At the r2SCAN meta-GGA level, BaAlBSnO₆ [#146] shows an average high-frequency dielectric constant of 3.111, a directionally averaged long-wavelength refractive index of 1.764 and an optical anisotropy Δn (ne − no) of -0.088.
According to r²SCAN+rVV10, Y₂N [#166] has an enthalpy of formation of -1.28 eV/atom.
At the r²SCAN and r²SCAN+rVV10 level, CaSn₂Te₃ [#71] shows a high-frequency dielectric constant ε∞ of 21.2, a refractive index (RI) of 4.60, a Δn of 1.346, a reflectivity below the band gap of 0.413, an optical polarizability of 40.0 Å³ per formula unit and a highest longitudinal-optic (LO) polar mode frequency of 189 1/cm.
As measured, ScP (Fm-3m) has a volume of 18.74 Å³/atom (diffraction). At the r²SCAN+rVV10 level, ScP (scandium phosphide) [#216] shows a volume per atom of 25.8 Å³/atom.
At the r²SCAN+rVV10 level, CsCaHCl₂ [#123] shows a Vzz(Cs) of 1.27 ×10²¹ V/m², a quadrupole asymmetry parameter for cesium of 0.00, a modulus of the cesium nuclear quadrupole coupling e²Qq/h of 0.106 MHz, a highest ν_NQR(Cs) of 0.023 MHz, a Vzz(Ca) of -3.30 ×10²¹ V/m² and a quadrupole asymmetry parameter for calcium of 0.00.
At the r2SCAN meta-GGA level, Sc₅CoAu₂ [#55] shows an enthalpy of formation of -0.54 eV/atom.
According to r2SCAN meta-GGA, Ti₅MoN₆ [#194] has a volume per atom of 9.6 Å³/atom.
At the r²SCAN+rVV10 level, a (0001) slab of HgAs₂ [#164] (top layer half a plane of Hg, then As, from the bulk band edges) shows a surface electron affinity (EA) of 4.48 eV.
According to r2SCAN meta-GGA, a (100) slab of Ti₃Sn [#223] has a work function Φ of 3.70 eV.
According to r²SCAN + SOC, KCuHfS3 [Cmcm] (remark: The undoped crystal's own electrons and holes change the coefficient by 10 μV/K or more up to 10¹⁸ per cm³ at 900 K, and the second set's often at heavier doping and lower temperature too. Those values hang on the gap, and on giving electrons and holes the same relaxation time. r2SCAN usually makes a gap too narrow. HSE06 gives these bands a gap of 1.64 eV) has an intrinsic Seebeck coefficient at 600 K with DOS scattering of 349 μV/K and an intrinsic Seebeck coefficient at 900 K with DOS scattering of 198 μV/K.
At the r²SCAN+rVV10 level, LiGeCl₃ [#160] shows an enthalpy of formation of -1.40 eV/atom.
At the r²SCAN+rVV10 level, Ca₆PtP₂ [#189] shows an unscreened Drude plasma energy of 1.79 eV, a lowest principal unscreened plasma frequency of 0.85 eV, an energy of the lowest plasmon mode of 0.94 eV, a spectral width of the transmission window above the plasmon of 0.00 eV, a percentage of solar radiation absorbed by an opaque slab of 63 % and a visible light transmittance of a 10 nm film of 52 %.
At the HSE06 hybrid DFT level, the Ti_Si–Al_Si complex in β-silicon nitride [#176] shows a total magnetisation (charge state 0) of 1 Bohr magnetons, a total magnetisation (charge state -1) of 0 Bohr magnetons and a total magnetisation (charge state -2) of 1 Bohr magnetons.
According to r2SCAN meta-GGA, amorphous B₁₄Ni₁₂Si₂₃Zr₅₁ alloy (remark: a learned potential made the glass) has a material density of 6.017 g/cm³ and an energy of formation from the elements of -0.516 eV/atom.
At the r2SCAN meta-GGA level, Sr2Au2Al3 [C2/m] shows a first-neighbor distance r(Au–Al) of 2.57 Å and a first-neighbor distance r(Sr–Au) of 3.27 Å.
At the r2SCAN meta-GGA level, WNi₄Pd₃ [#139] shows an interband imaginary permittivity ε″ at 3 eV of 15 and an interband imaginary permittivity ε″ at 5 eV of 6.2.
According to r²SCAN+rVV10, C₄H₄N₂S₂ [#14] has a Pugh's ductility index (B/G) of 2.66, a P-wave velocity VP of 3.54 km/s, a sound velocity vT (shear mode) of 1.77 km/s, a Debye sound velocity vD of 1.99 km/s, a Debye characteristic temperature of 258 K and an amorphous limit of the lattice thermal conductivity of 0.75 W m-1 K-1.
At the r2SCAN meta-GGA level, NdFeAl₄ [#51] (spin polarization neglected) shows a D_calc of 4.82 g/cm³ and a Fermi-level density of states of 0.469 per eV per atom.
According to r2SCAN meta-GGA, GdVO₄ (gadolinium vanadate) [#88] has a first-neighbor distance r(V–O) of 1.72 Å and a first-neighbor distance r(Gd–O) of 2.39 Å.
At the r2SCAN meta-GGA level, KLuS2 [R-3m] (at 300 K) shows a cubic anharmonicity of the forces at classical thermal amplitudes as a percentage of the harmonic term of 19, a percent 4-phonon contribution to τ⁻¹ of heat-carrying phonons of 8 and a tunnelling contribution as a percentage of thermal conductivity of 2.
Experimentally, SiSe2 (Ibam) has a density of 3.65 g/cm³. Experimentally, SiSe2 (phase not stated) has a cohesive energy of 3.61 eV per atom (heats of formation). According to r²SCAN+rVV10, SiSe2 [I4/mcm] has a formation energy relative to the convex hull of 30 meV per atom, an energy of cohesion of 3.88 eV/atom and a D_calc of 3.42 g/cm³.
At the r2SCAN meta-GGA level, Fe2Pt8Al [C2/m] shows a net magnetic moment μ of 0.77 μB per atom.
According to r2SCAN meta-GGA, LaIr₂O₆ [#162] has a single-axis rms displacement u_rms (La, 298 K) of 0.084 Å, a single-axis rms displacement u_rms (Ir, 298 K) of 0.068 Å and a single-axis rms displacement u_rms (O, 298 K) of 0.093 Å.
According to Boltzmann equation in r²SCAN, LiMoO₂ [#2] has a wave-like tunneling fraction of the lattice thermal conductivity at 300 K from the Boltzmann transport equation with r2SCAN of 11.37 %, a max-to-min anisotropy ratio of the phonon thermal conductivity at 300 K from r²SCAN BTE calculations of 2.45, a κ_lat along the lowest-conductivity axis (T = 300 K, BTE, r²SCAN) of 2.87 W m-1 K-1, a r2SCAN Boltzmann-equation mean phonon linewidth relative to frequency at 300 K of 4.50 % and an orientation-averaged phonon thermal conductivity at 300 K from r²SCAN Boltzmann transport calculations of 5.18 W m-1 K-1.
At the r²SCAN+D3(BJ) level, AlGa₃Te₃Se [#8] (biaxial ε∥ = +0.5%, (001) plane) shows a volume per atom of 29.2 Å³/atom.
According to r2SCAN meta-GGA, FeRh₂S₄ [#2] (uniaxially strained by +1% along [001]) has a volume per atom of 16.7 Å³/atom.
At the r2SCAN meta-GGA level, Ga in place of Si at the interface of NiSi2(111) on Si(111), type A (1.95×10¹⁴ per cm²) (remark: an idealized interface; this method failed its lab check) shows a ΦBn of 0.59 eV and a ΦBp of 0.19 eV.
According to a dielectric-dependent hybrid + SOC, the β-Ga₂O₃/β-AlGaO₃ interface, strained to β-AlGaO₃ (001) has a conduction band lineup (β-AlGaO₃ measured from β-Ga₂O₃) of 0.994 eV, a theoretical Eg(β-Ga₂O₃) of 5.256 eV and a theoretical Eg(β-AlGaO₃) of 6.349 eV.
At the MACE-MPA-0 (machine-learned potential) level, ordered Ba₀.₂₅Ca₀.₇₅Te [#221] shows an enthalpy of formation of -1.65 eV/atom.
At the TASK level, Y₂S₂Te [#164] shows a theoretical smallest direct gap of 3.101 eV.
At the r2SCAN meta-GGA level, Rb₂TaSBr₅ [#107] shows a theoretical energy band gap of 2.02 eV.
At the r²SCAN+rVV10 level, Fr2InAmI6 [Fm-3m] shows a net magnetic moment μ of 0.00 μB per atom.